First-principles data

r2SCAN+rVV10 predicts that C18H15F4IrNO [P-1] has a N-site Vzz of -8.18 ×10²¹ V/m², a ηQ(N) of 0.27, a N quadrupolar coupling constant CQ (absolute value) of 4.04 MHz, a max. NQR freq. (N) of 3.31 MHz and an O-site Vzz of -1.88 ×10²¹ V/m².
DFT-r2SCAN predicts that Ru₃MnSc₂ [P6₃/mmc, hexagonal] has a Sc 3d PDOS at EF (states/eV/Sc atom) of 0.54, a Mn 3d PDOS at EF (states/eV/Mn atom) of 0.52 and a Ru 4d PDOS at EF (states/eV/Ru atom) of 1.13.
DFT-r2SCAN gives IrNiTi₂ [Fm3̄m, cubic] a density of electronic states at εF of 0.87 per eV per atom.
DFT-r2SCAN predicts that CuNiLa₂ [Amm2, orthorhombic] has a Ni–Cu nearest-neighbor distance of 2.65 Å, a La–Ni nearest-neighbor distance of 2.88 Å and a La–Cu nearest-neighbor distance of 2.96 Å.
r2SCAN+rVV10 with HSE06 band edges predicts that a F-for-Te substitution in SnCdCu₂Te₃S [Cm, monoclinic] (Wyckoff 4b, (x, y, z) = (0.13, 0.25, 0.76)) has a (+1/−1) defect level above the top of the valence band of 0.42 eV and a (+1/−1) defect level below the bottom of the conduction band of 0.30 eV.
DFT-r2SCAN gives AuPdZr₂ [Pmc2₁, orthorhombic] a net magnetization of 0.042 T and a P(EF) of 5 %.
DFT-r2SCAN gives In3Sn4 [I4/mmm] an unscreened plasma energy of the conduction electrons of 9.21 eV, a minimum unscreened plasma energy over polarizations of 8.57 eV, a lowest plasmon excitation energy of 12.24 eV, a LSPR quality factor −ε′/ε″ (λ = 633 nm) of 1.7, a solar absorptivity of the opaque material of 12 % and a luminous transmittance T_lum for a 10 nm thin film of 11 %.
PBEsol+D3(BJ) gives SbSBr [C2/m, monoclinic] (at 2 GPa) a calculated energy band gap of 0.94 eV. As measured, SbSBr (Pnma) at ambient pressure has a band gap of 2.2 eV (single crystal, photoconductivity spectrum).
DFT-r2SCAN predicts that ZrPbO₄ [I4₁/a, tetragonal] has an elastic shear modulus of 41.9 GPa, a Young's modulus of elasticity of 116 GPa, a negative ratio of transverse to axial strain of 0.39, a mass density of 8.24 g cm⁻³, a K of 169 GPa and a universal elastic anisotropy (AU) of 5.6.
DFT-r2SCAN gives CoRaIO₆ [P312, trigonal] an occupation n_3d per Co atom of 7.2, a barycentre of the filled part of the Co 3d band referenced to the valence band edge Ev of -1.46 eV, an occupation n_5p per I atom of 1.5, a barycentre of the filled part of the I 5p band referenced to the valence band edge Ev of -7.04 eV, an occupation n_2p per O atom of 5.0 and a barycentre of the filled part of the O 2p band referenced to the valence band edge Ev of -3.51 eV.
DFT-PBEsol predicts that perovskite ZnKF₃ (at 5 GPa) has a calculated lowest direct band-gap energy E_dir of 5.993 eV.
DFT (LDA) predicts that SbAsP₆ [R3, rhombohedral] (remark: doubtful) has a reciprocal of the direction-averaged inverse hole effective mass of 0.466 m₀.
DFT-r2SCAN predicts that VMn2NiP2 [Pmc21] has a Bader partial charge averaged over V sites of 1.16 e, a Bader partial charge averaged over Mn sites of 0.66 e, a Bader partial charge averaged over Ni sites of -0.13 e and a Bader partial charge averaged over P sites of -1.18 e.
optB88-vdW predicts that GaSm₄SbS₉ [Aea2, orthorhombic] has an atomic volume of 23.0 A^3/atom. Experiment gives it a volume of 22.52 Å³/atom (293 K, diffraction).
DFT-r2SCAN gives MgAg₆Ge₂O₆ [P3̄1m, trigonal] a formation energy from the elements of -1.20 eV per atom.
DFT-HSE06 gives the (10-10) surface of Al4B6O15 [R3] (ending in 2 O over B3O3 (out of B4O4), Al, B, O, 2 O (out of BO2) and O, from the bulk band edges) a conduction band minimum below the vacuum level of 1.04 eV.
r2SCAN+rVV10 predicts that Cs6GaSb3 [P21/m] has a band-gap shift per unit pressure of 224 meV/GPa, a calculated volume deformation potential of the band gap aV of -3.34 eV, a calculated hydrostatic deformation potential of the lowest direct gap (dE/d ln V) of -3.37 eV and a K of 14.9 GPa.
DFT-r2SCAN gives SnAl₅Ba₅(101̄0) [P6̄m2, hexagonal] (outermost layer half a layer of Ba, subsurface 2 Al and, on the other side, outermost layer half a layer of Ba, subsurface Al) an average surface energy of 0.66 J m-2 and a half the trace of the mean surface stress tensor (tensile positive) of 0.4 N/m.
DFT-PBEsol predicts that HgBeS₂ [Pmc2₁, orthorhombic] has an atomic volume of 18.9 A^3/atom.
DFT-r2SCAN predicts that TbNaO₂ [I4₁/amd, tetragonal] (at 600 kelvin) has a wavenumber below which modes carry 50% of the heat in a polycrystal with 100 nm grains of 84 1/cm and a wavenumber below which modes carry 90% of the heat in a polycrystal with 100 nm grains of 326 1/cm.
DFT-r2SCAN gives Mn₅Cr₃ [Cmmm, orthorhombic] an imaginary dielectric function ε2 (interband only) at 3 eV of 14 and an imaginary dielectric function ε2 (interband only) at 5 eV of 11.
DFT-HSE06 gives VAgLi₂S₄ [P4̄2m, tetragonal] a calculated direct gap Eg^dir of 2.52 eV and a calculated E_gap with SO coupling of 2.35 eV.
DFT-r2SCAN gives Cu₂CoSc₃ [P4/mmm, tetragonal] an atomic volume of 16.5 A^3/atom.
r2SCAN with spin–orbit coupling gives mobile electrons in Ga₄MgO₇ [C2/c, monoclinic] a peak thermoelectric power factor per relaxation time at 300 K of 2.4 ×10¹⁰ W/(m K² s), a peak thermoelectric power factor per relaxation time at 600 K of 6.6 ×10¹⁰ W/(m K² s) and a peak thermoelectric power factor per relaxation time at 900 K of 12 ×10¹⁰ W/(m K² s).
DFT-r2SCAN predicts that Ti6CO2 [Pnnm] has an average Bader volume of Ti of 13.1 Å^3, an average Bader volume of C of 13.3 Å^3 and an average Bader volume of O of 9.9 Å^3.
r2SCAN with HSE06 band edges predicts that Bi on the Nb site in ferroelectric Nb₂Bi₂SrO₉ has a zero-phonon transition energy for hole capture by the q = -2 defect of 1.94 eV, a lattice relaxation energy for hole capture by the -2 charge state of 0.75 eV, a mean phonon energy ħω for hole capture at q = -2 of 69 meV, a Huang–Rhys factor (lower bound) for hole capture in the -2 charge state of 10.8, a ΔEb (classical, nonradiative hole capture, q = -2) of 0.47 eV and a PL peak position for radiative hole capture by the -2 charge state of 1.19 eV.
DFT-r2SCAN predicts that IrReTi₂ [P4/mmm, tetragonal] has a net magnetic moment μ of 0.00 μB/atom.
DFT-PBEsol predicts that Ta₄Zr₄SiGe₃ [Pm, monoclinic] has a frequency of the lowest Γ-point optical mode (negative values denote imaginary frequencies) of 97.14 1/cm.
DFT-HSE06 predicts that Cu₂AgCsS₂ [C2/m, monoclinic] has a calculated energy band gap of 2.65 eV.
DFT-r2SCAN predicts that Ga₂CdSiP₄ [P4̄2m, tetragonal] has an electronic part of the relative permittivity at the r²SCAN level of 9.78.
r2SCAN+U predicts that Li4FeSi2O7 [Cc] has a me* of 41.00 m₀.
DD-r2SCANH predicts that YN [P63/mmc] has a calculated lowest direct band-gap energy E_dir of 2.229 eV. Experimentally, YN (Fm-3m) has a smallest direct gap of 1.45 eV (powder, optical absorption edge).